Simulation summary

Task: estimate the hybrid DFT (HSE06) result for MoSi2N4 (space group P-6m2).
Answer: calculated lowest direct bandgap 2.59 eV and crystallographic density D_x 4.13 g/cc

Task: estimate the DFT (r2SCAN) result for MgLaYO4 (space group I4mm) (at 6 GPa).
Answer: electron effective mass m* 0.53 m_e

Q: What does DFT (r2SCAN) give for ScNiSi3 (space group Cmmm)?
A: The crystallographic density D_x is 4.14 g/cc, the energy above the lowest-energy combination of other phases is -22 meV atom⁻¹, the cohesion energy is 5.18 eV/atom and the D(E_F) is 0.24 per eV per atom.
As measured, ScNiSi3 (Amm2) has a density of 4.09 g/cm³ (measured density).

Q: What does r²SCAN+D3 give for matlockite-type SrClF (space group P4/nmm)?
A: The volume is 19.5 Å³ per atom.
Experiment gives it a volume of 19.74 Å³/atom (diffraction).

Q: What does r²SCAN+rVV10 give for ThMnSbN (space group P4/nmm)?
A: The crystallographic density D_x is 8.37 g/cc, the energy above the lowest-energy combination of other phases is -101 meV atom⁻¹ and the cohesion energy is 5.65 eV/atom.

Q: What does DFT (r2SCAN) give for NiTaS2 (space group P6_3mc) (NSP calculation)?
A: The bulk modulus B_0 is 154 GPa.

Task: estimate the G0W0 from r²SCAN result for KLi2NbS4 (space group I-42m).
Answer: smallest vertical quasi-particle gap at the G₀W₀ level with an r²SCAN reference 3.77 eV and lowest direct bandgap relative to the fundamental bandgap (one-shot GW from r2SCAN) 0.00 eV

Task: estimate the DFT (PBE) result for LaMn2Al2B (space group P4/mmm) (NSP calculation).
Answer: formation energy -0.29 eV/atom

Q: What does BLYP give for LiIO3 (space group P63)?
A: The calculated widest DOS gap near the Fermi level E_F is 3.640 eV and the calculated energy gap between occupied and unoccupied states is 3.640 eV.
As measured, it has a band gap of 4.37 eV (298 K).

Task: estimate the MACE-MPA-0 (machine-learned potential) result for AuGa2 (space group Fm-3m).
Answer: volume 19.9 Å³ per atom
Experiment gives AuGa2 (Fm-3m) a volume of 18.57 Å³/atom (diffraction).

Task: estimate the DFT (r2SCAN) result for LiGd4O2N3 (space group P3m1).
Answer: calculated E_gap 0.78 eV

Q: What does PBEsol+U, of the electrons alone, at long wavelengths give for LiNiO2 (space group P21/c)?
A: The refraction index is 3.005 and the n_max − n_min is 0.825.

Q: What does DFT (r2SCAN) give for HfZrAu2Ga2 (space group P-6m2)?
A: The ρ_ph(300 K) along the most conductive axis is 44.43 μΩ cm.

Q: What does r²SCAN+rVV10 give for I-phase copper(I) tetrathiomolybdate?
A: The formation energy is -0.52 eV/atom.

Q: What does DFT (PBEsol) give for AlB3N4 (space group P-43m)?
A: The crystallographic density D_x is 3.438 g/cc, the ⟨d_NN⟩ is 1.637 Å, the lattice parameter a is 3.820 Å, the mean bond length at the B site for 4-fold coordination is 1.617 Å and the mean bond length at the Al site for 4-fold coordination is 1.779 Å.

Task: estimate the LAK result for dolomite CaMgC2O6 (space group R-3) (remark: doubtful: it includes the strain energy of another functional's geometry).
Answer: mixing energy relative to CaCO3 and MgCO3 in the R-3c structure -7.463 meV atom⁻¹